First-principles data

[PET-MAD-S 1.6 (machine-learned potential)] cubic BAs in F-43m, +1.2% uniaxial strain along [111] (remark: without LO-TO splitting): highest phonon wavenumber at q = 0 (without LO–TO splitting) = 674 cm-1 [expt.: unstrained BAs (zinc blende, F-43m): highest zone-centre phonon = 698 cm⁻¹ (single crystal, 294 K, Raman spectroscopy)]
[DFT (PBEsol)] hexagonal close-packed lutecium, uniaxial strain ε = +1% along [0001] (remark: without LO-TO splitting): highest phonon wavenumber at q = 0 (without LO–TO splitting) = 122 cm-1
[PET-OMAD-S (machine-learned potential)] SrGaSiH in P3m1 (remark: without LO-TO splitting): highest phonon wavenumber at q = 0 (without LO–TO splitting) = 1081 cm-1
[DFT (PBEsol)] clausthalite (lead monoselenide) (remark: without LO-TO splitting): highest phonon wavenumber at q = 0 (without LO–TO splitting) = 49 cm-1 [expt.: zone-centre TO phonon = 44 cm⁻¹ (300 K)]
[PET-MAD-S 1.6 (machine-learned potential)] Al3N2P in P3m1 (remark: without LO-TO splitting): highest phonon wavenumber at q = 0 (without LO–TO splitting) = 750 cm-1
[PET-OMAD-S (machine-learned potential)] CuAu-ordered GaAs0.5Sb0.5 (remark: without LO-TO splitting): highest phonon wavenumber at q = 0 (without LO–TO splitting) = 237 cm-1
[PET-OMAD-S (machine-learned potential)] ordered Ga0.75Al0.25P in R3m (remark: without LO-TO splitting): highest phonon wavenumber at q = 0 (without LO–TO splitting) = 439 cm-1
[DFT (PBEsol)] rock-salt burnt lime in Fm-3m, uniaxial strain ε = +1.5% along [001] (remark: without LO-TO splitting): highest phonon wavenumber at q = 0 (without LO–TO splitting) = 283 cm-1 [expt.: unstrained CaO (Fm-3m): highest zone-centre phonon = 295 cm⁻¹ (infrared dielectric response)]